Computed values

Formula & Space group & System & Functional & Remark & Result & lab value \\
\hline
La4CoAl & F-43m & - & r2SCAN meta-GGA & - & Al 3p orbital occupancy per atom 2.1; mean energy of the filled aluminum 3p states measured from the Fermi level -2.02 eV & - \\
glassy SiLaTiO$_x$ (Si:La:Ti = 54:40:6) & - & - & r2SCAN+rVV10 & a learned potential made the glass; this method failed its lab check; its conductivities tend to be low & Allen–Feldman κ at 100 K 0.355 W/(m K); Allen–Feldman κ at 150 K 0.467 W/(m K); Allen–Feldman κ at 200 K 0.543 W/(m K); Allen–Feldman κ at 250 K 0.597 W/(m K); Allen–Feldman κ at 400 K 0.692 W/(m K); Allen–Feldman κ at 500 K 0.726 W/(m K) & - \\
PdAu3Be4 & Im-3m & - & isotropic Eliashberg theory in r2SCAN & - & superconducting transition temperature from isotropic Eliashberg theory 2.9 K & - \\
V$_5$Zn & Cmmm & - & r2SCAN meta-GGA & - & average QTAIM atomic volume of V 13.0 Å³; average QTAIM atomic volume of Zn 14.8 Å³ & - \\
Ga$_{1.25}$Ag$_{0.75}$O$_3$ & C2/m & substitutionally disordered alloy & r2SCAN meta-GGA & The cell didn't keep the structure that is given, since its atoms lie 0.31 Å (rms) from their sites and it was strained by 4%, so its values are those of a distorted form & mixing enthalpy 66.8 meV/atom; regular-solution interaction parameter 0.712 eV per shared site; mass density 6.27 g cm⁻³; excess volume over the linear Vegard interpolation between end members 1.0 % & - \\
Bi$_2$CaO$_4$(110) surface & C2/m & film 13.3 angstroms in thickness & HSE06 hybrid DFT & - & surface energy γ 0.5 J m-2 & - \\
InO$_6$OsSr$_2$ & P2$_1$/c & - & r2SCAN meta-GGA & - & B/G 2.33; longitudinal sound velocity v$_L$ 5.94 km s⁻¹; transverse wave speed c$_T$ 3.10 km s⁻¹; mean sound velocity v$_m$ 3.47 km s⁻¹; characteristic Debye temperature Θ 438 K; κ$_L$,min 1.2 W/(m K) & - \\
PbS$_4$Sr$_3$ & P4/mmm & - & SevenNet-0 (machine-learned potential) & - & lowest q = 0 optical phonon frequency ν$_{opt}$ (minus sign if imaginary) 23.23 cm^-1 & - \\
AsBa$_2$Cu$_2$F$_2$Sb & P4mm & +2.4% (001) biaxial strain, out-of-plane dimension fixed & r2SCAN meta-GGA & doubtful & E$_{strained}$ − E$_{unstrained}$ 9.556 meV/atom & - \\
GaPt$_2$Ti$_3$ & P4/mmm & - & DFT-LDA & - & V/N 15 Å³/atom & - \\
europium oxysulfate & C2/c & - & r2SCAN+rVV10 & - & spin moment per Eu atom 5.97 μ_B; spin moment per O atom 0.15 μ_B & - \\
calcium fluoride & Fm$\bar{3}$m & Y$_{Ca}$–Na$_{Ca}$ center & r2SCAN meta-GGA & - & binding energy E$_b$ ((Na$_{Ca}$-Y$_{Ca}$) (q = +1) from Na$_{Ca}$ (q = 0) + Y$_{Ca}$ (q = +1), positive = bound) 0.13 eV; binding energy E$_b$ ((Na$_{Ca}$-Y$_{Ca}$) (q = 0) from Na$_{Ca}$ (q = -1) + Y$_{Ca}$ (q = +1), positive = bound) 0.57 eV & - \\
CaGeIn$_4$Se$_8$ & R3m & - & DFT (PBEsol) & - & calculated band gap 0.0 eV & - \\
CaIr$_2$Ti$_2$ & I4/mmm & - & DFT (PBEsol) & - & incompressibility 138 GPa & - \\
scandium tantalate & Cmmm & - & DFT-LDA & doubtful: it includes the strain energy of another functional's geometry & ΔE$_f$ -3.5 eV per atom & - \\
MgSiO3 & Pbca & - & r2SCAN meta-GGA & - & mass density 3.21 g cm⁻³; formation energy ΔE$_{cp}$ relative to the most competing phases -6 meV/atom; cohesive energy (E$_{coh}$) 6.05 eV per atom & density 3.21 g/cm³ (enstatite, specific gravity) \\
N$_2$TiZr & P4/mmm & - & r2SCAN meta-GGA & - & average QTAIM atomic volume of Zr 10.6 Å³; average QTAIM atomic volume of Ti 8.6 Å³; average QTAIM atomic volume of N 12.2 Å³ & - \\
platinum disulfide & R$\bar{3}$m & holes & HSE06 with spin–orbit coupling & - & Seebeck coefficient at 900 K and a carrier concentration of 1e+18 cm⁻³ 805 μV K⁻¹; Seebeck coefficient at 900 K and a carrier concentration of 1e+19 cm⁻³ 607 μV K⁻¹; Seebeck coefficient at 900 K and a carrier concentration of 1e+20 cm⁻³ 409 μV K⁻¹; Seebeck coefficient at 900 K and a carrier concentration of 1e+21 cm⁻³ 215 μV K⁻¹ & - \\
thorium nitride bromide & P4/nmm & V$_{Br}$ & r2SCAN+rVV10 with HSE06 band edges & further charges may be stable & E(+1/0) - E$_{VBM}$ 2.76 eV; E$_{CBM}$ - E(+1/0) 0.87 eV; E(0/−1) - E$_{VBM}$ 3.48 eV; E$_{CBM}$ - E(0/−1) 0.14 eV & - \\
CoFe$_2$Si & P4mm & - & r2SCAN meta-GGA & - & magnetic moment 0.0 μ_B/atom & CoFe2Si (F-43m): saturation moment per atom 1.3 μB (polycrystal, 1.8 K, SQUID magnetometry) \\
V4SnGeC2 & P-6m2 & - & r2SCAN meta-GGA & - & product of resistivity and electron mean free path along the least favourable axis 31.9 ×10⁻¹⁶ Ω m²; current spin polarisation P -1 % & - \\
C$_{14}$H$_{20}$Cl$_2$N$_4$O$_4$ & P$\bar{1}$ & - & r2SCAN+rVV10 shifted to the HSE06 gap & - & direct-transition absorption onset at α = 1 × 10⁴ cm⁻¹ 3.74 eV; calculated excess of the optical onset over the energy gap 0.05 eV; direct-transition absorption onset at α = 10 × 10⁴ cm⁻¹ 3.74 eV; 589 nm absorption coefficient due to k-conserving transitions 0.00 per μm; η$_{max}$ of an ideal 0.5 μm thick solar cell (direct transitions only) 0.4 % & - \\
InPd$_9$Sc$_2$ & P4/mmm & - & r2SCAN meta-GGA & - & Re ε$_r$ at 633 nm wavelength 12; absorptive part ε$_2$ of the complex permittivity for 633 nm light 26 & - \\
aluminum monoselenide & P6$_3$/mmc & at T = 600 K & r2SCAN+rVV10 & - & a-axis lattice thermal conductivity of a single 100 nm grain 9.9 W/(m K); κ$_L$ ∥ b (within one 100 nm grain) 9.9 W/(m K); c-axis lattice thermal conductivity of a single 100 nm grain 0.59 W/(m K) & - \\
CuIr$_2$Ti & P4/mmm & - & PET-OMAD-S (machine-learned potential) & - & C$_{44}$ 133.4 GPa; ν$_H$ 0.289; longitudinal sound speed in the polycrystalline material 5.086 km s⁻¹; polycrystalline transverse sound velocity 2.771 km s⁻¹; Debye temperature (elastic) 386.6 K & - \\
Rb2ThF6 & P-62m & interstitial H & r2SCAN with HSE06 band edges & - & E(+1/−1) - E$_{VBM}$ 5.93 eV; E$_{CBM}$ - E(+1/−1) 2.80 eV & - \\
ErSeI & Pmmn & at 300 K & r2SCAN+rVV10 & - & frequency at 50% cumulative lattice thermal conductivity 43 cm^-1; frequency at 90% cumulative lattice thermal conductivity 121 cm^-1 & - \\
MoPt$_2$(110) surface & Immm & - & RPBE & - & DFT-RPBE adsorption energy E$_{ads}$ of H -0.36 eV & - \\
BaMnPr$_2$S$_5$(001) surface & I4/mcm & outermost layer half a plane of BaMn, subsurface 2 S & r2SCAN meta-GGA & - & surface energy γ 0.9 J m-2 & - \\
CdSb$_2$ & P$\bar{3}$m1 & - & r2SCAN+rVV10 & - & ΔE$_f$ 0.1 eV per atom & - \\
AuInLi$_2$ & F$\bar{4}$3m & - & r2SCAN meta-GGA & - & ΔE$_f$ -0.5 eV per atom & - \\
CrMnS$_4$ & P2/m & - & r2SCAN+rVV10 & - & density of states at the Fermi level 0.36 per eV per atom & - \\